compound  symmetry  case  measured  functional  remark  result
tetragonal Sn4Pb  I4/m  -  -  SOGGA  -  volume 26.7 Å³/atom
orthorhombic KCaAsO4·8H2O  Amm2  -  -  diffusion Monte Carlo on cohesion (with LDA's fixed nodes, against r2SCAN+rVV10)  -  correction by diffusion Monte Carlo to the cohesive energy -0.05 eV per atom
tetragonal Sr2MnAsO6  I4/m  -  -  hybrid DFT (HSE06)  -  sizes of the largest moments within atomic spheres (Mn) 3.31 μB
orthorhombic LaMnSi2  Cmcm  (150) surface plane, Mn-terminated, with Si beneath  -  DFT (r2SCAN)  -  work function 3.62 eV
trigonal Ga4Cr2O9  P-3c1  -  -  r2SCAN+U shifted to the HSE06 gap  -  refractive index at 589 nm (across c) 2.05; refractive index at 589 nm (along c) 2.04
tetragonal Ba8As5Br  I-4  -  -  r2SCAN+rVV10  -  distance to the next valence band 0.00 eV
trigonal GaNb3N6  P-3m1  -  -  DFT (r2SCAN)  -  volume 12.1 Å³/atom
triclinic Li3Bi(C6H4O3N)4·4H2O  P1  -  -  r2SCAN+D4  -  density 2.01 g/cm³
orthorhombic La2Al2GeS8  Cmc2_1  -  -  DFT (r2SCAN)  -  mean electron mass 1.10 m_e
tetragonal CuIn2PS2  I-4m2  at T = 300 K  -  DFT (r2SCAN)  -  frequency below which heat is carried (50%) 33 cm-1; frequency below which heat is carried (90%) 81 cm-1
tetragonal Ni5Si2  P4/mmm  (100) surface plane, non-spin-polarized  -  DFT (r2SCAN)  -  work function 4.60 eV
tetragonal ScRuIn5  P4/mmm  -  -  DFT (PBEsol)  -  elastic constant C33 122.0 GPa; elastic constant C44 42.11 GPa; Poisson's ratio (Hill average) 0.309; longitudinal speed of sound in a polycrystal 4.096 km/s; transverse speed of sound in a polycrystal 2.154 km/s; elastic Debye temperature 258.4 K
rhombohedral magnesium arsenide  R-3c  -  -  DFT (r2SCAN)  -  hole mass (in the ab plane) 2.0 m_e; hole mass (along c) 0.18 m_e
Ta2FeCo3  R-3m  -  -  DFT (r2SCAN)  -  absorption of a small sphere in water (400 to 700 nm) 11 μm²/μm³; absorption of a small sphere in water (700 to 1350 nm) 3.9 μm²/μm³
rhombohedral Na2Pt3Ga  R-3m  -  -  DFT (r2SCAN)  -  states at Fermi level with spin-orbit coupling 0.37 per eV per atom
Cd4P2I3  Pbca  -  a = 12.654, b = 12.89, c = 12.725 Å (diffraction, on the paper's own axes)  PBE+D3  -  lattice constant a 12.581 Å; lattice constant b 12.918 Å; lattice constant c 12.665 Å
half-Heusler ScPtSb  -  -  -  r2SCAN+rVV10  -  volume 21.1 Å³/atom
stephanite (Ag5SbS4)  -  -  -  HSE06 + spin-orbit coupling  -  undoped Seebeck coefficient with scattering by density of states (900 K) -838 μV/K
Li2BaSiTe4  I-42m  (100) surface, 7.5 Å film  -  SOGGA  -  surface ionization energy 5.52 eV
In2S3  R-3c  +3% shear strain between [0001] and [1-100]  unstrained In2S3 (beta, I41/amd): highest zone-centre phonon = 368 cm⁻¹ (300 K, Raman)  DFT (r2SCAN)  without LO-TO splitting  top optical phonon 349 cm-1
La3Co2B2N3  I4/mmm  -  -  DFT (r2SCAN)  -  reflectance (450 nm) 36 %; reflectance (550 nm) 41 %; reflectance (633 nm) 42 %; reflectance (650 nm) 42 %
monoclinic Ca3CuAg  P2_1/m  -  -  DFT (r2SCAN)  -  states at the Fermi level 0.62 per eV per atom
monoclinic ZrNiZn11  C2/m  -  -  DFT (r2SCAN)  -  states at the Fermi level per eV per atom of its element (Zr 4d) 1.06; states at the Fermi level per eV per atom of its element (Ni 3d) 0.60; states at the Fermi level per eV per atom of its element (Zn 3d) 0.008
orthorhombic perovskite barium hafnium sulfide  -  -  -  hybrid DFT (HSE06)  -  computed least direct gap 2.06 eV; computed band gap with spin-orbit coupling 1.96 eV; computed least direct gap with spin-orbit coupling 1.96 eV